Computed values

CaNi₃Al₂ (space group P6/mmm), external pressure of 4 GPa
functional: SevenNet-l3i5 (machine-learned potential)
lowest optical phonon at the zone centre (negative if imaginary): 12.82 cm⁻¹

Ag₂SnSiTe₄ (space group Fmm2), electron transport
functional: HSE06+SOC
highest power factor over relaxation time (300 K): 18 ×10¹⁰ W/(m K² s)
highest power factor over relaxation time (600 K): 58 ×10¹⁰ W/(m K² s)
highest power factor over relaxation time (900 K): 87 ×10¹⁰ W/(m K² s)

CuCr₄VSe₈ (space group F4̄3m)
functional: r2SCAN
magnon bandwidth: 202 meV

LaPd₄Sn₁₂ (space group Im3̄)
functional: r2SCAN
shear modulus: 17.5 GPa
Young's modulus: 48.8 GPa
Poisson ratio: 0.40
density: 7.83 g/cm³
hydrostatic bulk modulus: 79.7 GPa
universal anisotropy index: 0.93

TaTe₄ (space group P4/ncc), (100) surface plane, terminated by 2 Te, with Te beneath
functional: r2SCAN+rVV10
outer atoms move out from slab middle (Te): -0.08 Å

PdSiP (space group C2/m)
functional: r2SCAN
mean interband ε2 from 800 to 2500 nm: 9.0

LiTlAl₂Br₈ (space group P3̄)
functional: r2SCAN+rVV10
mean electron mass: 1.60 m_e

C14H28MnN2O12S2 (space group P-1)
functional: r2SCAN+rVV10
Curie Weiss temperature: -0.61 K

Fe2P (space group P-62m)
functional: RPBE
isotropic shear modulus: 93.8 GPa
isotropic Young's modulus: 244 GPa
isotropic Poisson's ratio: 0.303
elastic constant C11: 334 GPa
elastic constant C12: 142 GPa
elastic constant C13: 153 GPa

C₁₆H₁₄CuO₆ (space group P2₁/c)
functional: r2SCAN+rVV10
elastic constant (C11): 41.4 GPa
elastic constant (C12): 7.4 GPa
elastic constant (C13): 12.1 GPa
elastic constant (C22): 32.1 GPa
elastic constant (C23): 12.3 GPa
elastic constant (C33): 25.0 GPa

γ-Nb4N3 (space group I4/mmm), at 600 K
functional: r2SCAN
cubic forces at classical thermal displacements percent of harmonic: 20
four phonon percent of heat carrying phonons scattering: 46
tunnelling percent of conductivity: 3

Bi₂TeSe₂ (space group Immm)
functional: HSE06
computed least direct gap: 0.68 eV
computed band gap with spin-orbit coupling: 0.00 eV
measured: Bi2TeSe2 (alloy, R-3m): band gap = 0.25 eV (ARPES at 10-80 K)

WSb₂S (space group C2/m)
functional: r2SCAN
mean Bader charge (W): 0.94 e
mean Bader charge (Sb): -0.06 e
mean Bader charge (S): -0.82 e

CsCN (space group Pmmn)
functional: r2SCAN
volume: 31 Å³/atom

Cu₂InScO₄ (space group P2/m)
functional: PBEsol
lowest optical phonon at the zone centre (negative if imaginary): 34.90 cm⁻¹
mean lattice thermal conductivity at 300 K: 14.40 W/(m K)
mean lattice thermal conductivity at 300 K with a single isotope of each element: 14.59 W/(m K)

Pm-3m Ti3AlN(110) on Pnma LaRhO3(001)
functional: r2SCAN+rVV10
shortest distance across: 1.86 Å
interface dipole: -0.43 eV

MgC₂ (space group P4₂/mnm)
functional: r2SCAN+rVV10
lattice constant a: 3.926 Å
lattice constant c: 4.899 Å
density: 2.126 g/cm³
mean distance to the nearest neighbour: 1.549 Å
measured: a = 3.934, c = 5.021 Å (powder, diffraction), density = 2.1 g/cm³ (tetragonal)

Ca3Pt4Ga4 (space group I-43m)
functional: r2SCAN
interband ε2 (0.5 eV): 65
interband ε2 (0.75 eV): 52
interband ε2 (1 eV): 54
interband ε2 (1.25 eV): 33
interband ε2 (1.5 eV): 18
interband ε2 (2 eV): 12

Mg3Rh2Sb4 (space group R-3m)
functional: r2SCAN+rVV10
volume: 23 Å³/atom

V4S5Se2Te (space group P3m1)
functional: TASK
density of states within about 0.4 eV of the Fermi level: 0.208 states/eV per atom
spin polarisation near the Fermi level: 44.89 %
largest spin moment on one atom: 1.349 μB

cubic SrCrO₃, (110) surface plane, terminated by a half layer of O, with SrCrO beneath
functional: r2SCAN
tensile surface stress averaged over directions: -1.3 N/m

Na₂MnSi₂O₆ (space group Pnnm)
functional: r2SCAN+U shifted to the HSE06 gap
refractive index at long wavelengths: 1.62
electronic permittivity: 2.62
refractive index at 589 nm: 1.63
birefringence at long wavelengths: 0.005
birefringence at 589 nm: 0.006
Abbe number: 57

TiRuRhGa (space group F-43m), (100) surface, ending in RuRh over TiGa
functional: r2SCAN
work function: 4.0 eV

Fe₃Al₂Si₃ (space group P1̄)
functional: r2SCAN+rVV10
volume: 12 Å³/atom
measured: volume = 12.54 Å³/atom (293 K, diffraction)

Na2PtTe2 (space group Cmc21)
functional: r2SCAN+rVV10 shifted to the HSE06 gap
refractive index at 589 nm (along a): 4.48
refractive index at 589 nm (along b): 3.09
refractive index at 589 nm (along c): 3.62

Co₅NiAl₆ (space group Cmmm)
functional: r2SCAN
log moment slope with log volume: 2.20
hydrostatic bulk modulus: 177 GPa

Co₄RhPt₃ (space group C2/m)
functional: r2SCAN
states at Fermi level with spin-orbit coupling: 0.71 per eV per atom
cohesive energy with spin-orbit coupling: 4.95 eV/atom

Ca₈P₅Se (space group I4̄)
functional: r2SCAN
bulk modulus: 52 GPa

La₃CoPd (space group P2₁/c)
functional: r2SCAN
mean Bader basin volume (La): 26.5 Å³
mean Bader basin volume (Co): 20.5 Å³
mean Bader basin volume (Pd): 32.0 Å³

Bi₃InMo₂O₁₂ (space group C2/c), V_{In} defect, in the growth limit that most favours this defect
functional: r2SCAN with HSE06 band edges
remark: further charges may be stable
formation energy with Fermi level in mid gap: 2.67 eV

GdRu₂ (space group P6₃/mmc)
functional: LAK
volume: 19 Å³/atom

Ca₃Cu₂O₅ (space group Immm)
functional: r2SCAN
density: 4.49 g/cm³
energy above competing phases: 4 meV/atom
cohesive energy: 5.08 eV/atom